Calculations on Li2Pt3S4 (space group Immm) with r2SCAN+rVV10 yield a magnetic moment of 0.00 μB per atom. Calculations on CoIrBe2 (space group Fm-3m) with r²SCAN yield a crystal density of 11.33 g/cm3, a ΔE vs. competing phases of 45 meV atom⁻¹ and an E_coh of 5.28 eV per atom. With PET-MAD-S 1.6 (machine-learned potential), we obtain for K2NiF4-type barium orthostannate (under 4.5 GPa) a volume of 15.8 Å³ per atom. Experimentally, Ba2SnO4 (I4/mmm) at ambient pressure has a volume of 16.17 Å³/atom (diffraction). With WC, we obtain for Hf4AlGeC2 (space group P-6m2) an electronic density of states near the Fermi level (within about 0.2 eV) of 0.353 states/eV per atom. With LDA, we obtain for scheelite-type lead molybdate a formation energy from the elements of -2.12 eV per atom. As measured, it has a formation enthalpy of -1051.9 kJ/mol (wulfenite, 298.15 K). Calculations on CsKSn2F6 (space group Fm-3m) with r²SCAN yield a crystal density of 4.18 g/cm3, a ΔE vs. competing phases of 181 meV atom⁻¹ and an E_coh of 3.86 eV per atom. With r²SCAN, we obtain for Gd5Mo2O12 (space group C2/m) a volume of 13.7 Å³ per atom. Calculations on RbNaO (space group R-3m) with vdW-DF3-opt2 yield a layer exfoliation energy of 7.5 meV/Å^2. With GGA-PBEsol, we obtain for antifluorite Li2S (space group Fm-3m) (+4.5% shear strain between [110] and [001]) a mean nearest-neighbour distance of 2.412 Å, a smallest first-neighbour distance of lithium of 2.412 Å and a maximum distance from Li to its first-shell neighbors of 2.490 Å. With GGA-PBEsol, we obtain for AlBNP (space group P3m1) ([1-100] axis strained by -1.5%, remaining dimensions unchanged) an energy relative to the unstrained structure of 3.066 meV atom⁻¹ and a uniaxial tensile stress (negative in compression) of -5.696 GPa. With PET-OMAD-S+D3(BJ) (machine-learned potential), we obtain for half-Heusler ScNiSb (space group F-43m) (+2.25% biaxial strain in the (001) plane) an energy relative to the unstrained structure of 12.73 meV atom⁻¹ and a mean in-plane stress (negative in compression) of 4.968 GPa. With LAK, we obtain for Ba2TiSnO6 (space group P4/mmm) (+1.5% [110] uniaxial strain) (remark: doubtful) a harmonic average of the effective mass of holes over crystal directions of 1.327 mₑ. With r²SCAN, we obtain for NbOsIr2 (space group P4/mmm) a crystal density of 18.69 g/cm3, an E_coh of 7.70 eV per atom and a density of states at the Fermi level of 0.57 per eV per atom. Calculations on Ac2CoMnO6 (space group Fm-3m) with r2SCAN+U yield a magnetic moment of 0.60 μB per atom. Calculations on BaBi2 (space group Cmcm) with r2SCAN+rVV10 yield a volume of 36.7 Å³ per atom. With GGA-PBEsol, we obtain for K3AgCl4 (space group Pm-3m) a volume of 27.3 Å³ per atom.